lithium cobalt phosphide LiCoP [P4/nmm, #129] by r2SCAN meta-GGA → calculated band gap Eg 0.00 eV
hcp Mg [P63/mmc] by DFT (PBEsol) → cell volume per atom 22.5 Å^3/atom [experiment: volume = 23.24 Å³/atom (diffraction)]
calcium scandium silicide CaScSi [I4/mmm, #139] by r2SCAN meta-GGA → net magnetization 0.00 μ_B/atom
barium fluoride [P-3m1, #164] by r²SCAN, of the electrons alone, at long wavelengths → birefringence Δn 0.082, index of refraction 1.527 [experiment: BaF2 (phase not stated): refractive index = 1.4741 (cubic)]
yttrium palladium silicide YPd2Si2 [I4/mmm, #139] by DFT (PBEsol) → cell volume per atom 16.6 Å^3/atom
D022 titanium trialuminide [I4/mmm, #139], uniaxially strained by -2% along [110] by PW91 → calculated band gap Eg 0.00 eV [experiment: unstrained TiAl3 (phase not stated): band gap = 0 eV (metallic, no gap)]
lithium bismuth oxide LiBiO2 [P4/nmm, #129] by r²SCAN+D4 → cell volume per atom 13.8 Å^3/atom [experiment: LiBiO2 (Ibam): volume = 14.51 Å³/atom (diffraction)]
barium magnesium selenide BaMgSe2 [R-3m, #166] by r²SCANh → calculated minimum direct band gap 3.21 eV, ρ_calc 4.78 g/cc, decomposition energy (negative if stable) 126 meV atom⁻¹
copper manganese sulfide Cu2MnS2 [P-3m1, #164] by r²SCAN+rVV10 → ρ_calc 5.40 g/cc, cohesion energy 4.10 eV atom⁻¹
γ-lead orthovanadate by r²SCAN+rVV10 → effective mass of electrons 5.04 m_e
lithium gallium tin oxide LiGaSnO4 [P4122, #91] by r²SCAN+rVV10 → cell volume per atom 10.7 Å^3/atom
zinc silicon nitride [P3m1, #156] by HSE06 hybrid DFT → calculated band gap Eg 1.84 eV
titanium molybdenum arsenide TiMoAs2 [P21/m, #11] by r2SCAN meta-GGA → cell volume per atom 16.8 Å^3/atom
Al2BAs3 [P3m1, #156], same cell size and shape as Al2BP3 by HSE06 hybrid DFT → calculated minimum direct band gap 1.565 eV
ytterbium zinc gallium hydride YbZnGaH [P4/nmm, #129] by r2SCAN meta-GGA → decomposition energy (negative if stable) 38 meV atom⁻¹, total density of states (TDOS) at EF 0.57 per eV per atom
Sr4Pt3 intermetallic [P4/mmm, #123] by r2SCAN meta-GGA → enthalpy of formation -0.76 eV atom⁻¹